Simulation summary

At the DFT (r2SCAN) level, NaLi4Ag3F12 (Im-3) shows a Curie temperature of 3.0 K, a molecular-field ordering temperature of 3.7 K, a Curie-Weiss temperature θ$_{CW}$ of 3.7 K and a spin wave (SW) bandwidth W$_{SW}$ of 3.9 meV. At the DFT (r2SCAN) level, cubic V$_3$Fe (Fm$\bar{3}$m, cubic) shows a Curie temperature of 649 K, a molecular-field ordering temperature of 928 K, a Curie-Weiss temperature θ$_{CW}$ of -2830 K and a spin wave (SW) bandwidth W$_{SW}$ of 466 meV. At the r²SCAN+U level, monoclinic CuV$_5$O$_{12}$ (C2, monoclinic) shows a Curie temperature of 22 K, a molecular-field ordering temperature of 30 K, a Curie-Weiss temperature θ$_{CW}$ of 30 K, a spin wave (SW) bandwidth W$_{SW}$ of 14 meV, a spin-wave stiffness coefficient of 52 meV Å² and a micromagnetic exchange stiffness of 0.17 pJ/m. At the r²SCAN+U+rVV10 level, Tl3TiBr6 (P21/c) shows a Curie temperature of 1.7 K, a molecular-field ordering temperature of 2.2 K, a Curie-Weiss temperature θ$_{CW}$ of 2.2 K, a spin wave (SW) bandwidth W$_{SW}$ of 1.9 meV, a spin-wave stiffness coefficient of 11 meV Å² and a micromagnetic exchange stiffness of 0.01 pJ/m. According to DFT (r2SCAN), tetragonal Sc$_2$VPt$_9$ (P4/mmm, tetragonal) has a Curie temperature of 185 K, a molecular-field ordering temperature of 375 K, a Curie-Weiss temperature θ$_{CW}$ of 375 K and a spin wave (SW) bandwidth W$_{SW}$ of 311 meV. According to r²SCAN+U, orthorhombic La$_3$VO$_6$ (Cmc2$_1$, orthorhombic) has a Curie temperature of 3.3 K, a molecular-field ordering temperature of 4.5 K, a Curie-Weiss temperature θ$_{CW}$ of 4.5 K, a spin wave (SW) bandwidth W$_{SW}$ of 1.8 meV, a spin-wave stiffness coefficient of 6.2 meV Å² and a micromagnetic exchange stiffness of 0.03 pJ/m. At the r²SCAN+U level, monoclinic FeF$_2$ (C2/m, monoclinic) shows a Curie temperature of 43 K, a molecular-field ordering temperature of 60 K, a Curie-Weiss temperature θ$_{CW}$ of -40 K, a spin wave (SW) bandwidth W$_{SW}$ of 11 meV, a spin-wave stiffness coefficient of 43 meV Å² and a micromagnetic exchange stiffness of 0.60 pJ/m. In the lab, FeF2 (P42/mnm) shows a highest magnon energy of 9.79 meV (by inelastic neutron scattering). In the lab, FeF2 (amorphous) shows a Curie temperature of 21 K. In the lab, FeF2 (body-centred tetragonal, P42/mnm) shows a Curie-Weiss temperature of -117 K. According to DFT (r2SCAN), rhombohedral CuCo$_2$FeCr$_8$S$_{16}$ (R3m, rhombohedral) has a Curie temperature of 277 K, a molecular-field ordering temperature of 382 K, a Curie-Weiss temperature θ$_{CW}$ of -263 K, a spin wave (SW) bandwidth W$_{SW}$ of 84 meV, a spin-wave stiffness coefficient of 362 meV Å² and a micromagnetic exchange stiffness of 3.9 pJ/m. At the DFT (r2SCAN) level, rhombohedral BaGdO$_3$ (R$\bar{3}$c, rhombohedral) shows a Curie temperature of 343 K, a molecular-field ordering temperature of 428 K, a Curie-Weiss temperature θ$_{CW}$ of 428 K and a spin wave (SW) bandwidth W$_{SW}$ of 59 meV. According to DFT (r2SCAN), Y2Co2Al (Immm) has a Curie temperature of 553 K, a molecular-field ordering temperature of 904 K, a Curie-Weiss temperature θ$_{CW}$ of 904 K and a spin wave (SW) bandwidth W$_{SW}$ of 783 meV. At the DFT (r2SCAN) level, hexagonal La$_2$Ge (P$\bar{6}$2m, hexagonal) shows a Curie temperature of 548 K, a molecular-field ordering temperature of 1040 K, a Curie-Weiss temperature θ$_{CW}$ of 997 K and a spin wave (SW) bandwidth W$_{SW}$ of 1120 meV. According to DFT (r2SCAN), Cu2NiGeO4 (Fmm2) has a Curie temperature of 40 K, a molecular-field ordering temperature of 54 K, a Curie-Weiss temperature θ$_{CW}$ of 54 K and a spin wave (SW) bandwidth W$_{SW}$ of 28 meV. According to DFT (r2SCAN), orthorhombic CeCoFe$_2$O$_6$ (Pnn2, orthorhombic) has a Curie temperature of 532 K, a molecular-field ordering temperature of 776 K, a Curie-Weiss temperature θ$_{CW}$ of -594 K and a spin wave (SW) bandwidth W$_{SW}$ of 104 meV. According to DFT (r2SCAN), orthorhombic NiCu (Pnma, orthorhombic) has a Curie temperature of 172 K, a molecular-field ordering temperature of 258 K, a Curie-Weiss temperature θ$_{CW}$ of 258 K and a spin wave (SW) bandwidth W$_{SW}$ of 543 meV. According to DFT (r2SCAN), rhombohedral AgNi$_6$S$_8$ (R$\bar{3}$, rhombohedral) has a Curie temperature of 79 K, a molecular-field ordering temperature of 101 K, a Curie-Weiss temperature θ$_{CW}$ of 101 K and a spin wave (SW) bandwidth W$_{SW}$ of 208 meV. According to r²SCAN+U, SrVMoO6 (P1) has a Curie temperature of 6.3 K, a molecular-field ordering temperature of 9.6 K, a Curie-Weiss temperature θ$_{CW}$ of 9.6 K, a spin wave (SW) bandwidth W$_{SW}$ of 8.1 meV, a spin-wave stiffness coefficient of 16 meV Å² and a micromagnetic exchange stiffness of 0.05 pJ/m. At the r²SCAN+U level, rhombohedral Li$_2$MnVF$_6$ (R3, rhombohedral) shows a Curie temperature of 25 K, a molecular-field ordering temperature of 35 K, a Curie-Weiss temperature θ$_{CW}$ of -31 K, a spin wave (SW) bandwidth W$_{SW}$ of 6.1 meV, a spin-wave stiffness coefficient of 43 meV Å² and a micromagnetic exchange stiffness of 0.31 pJ/m.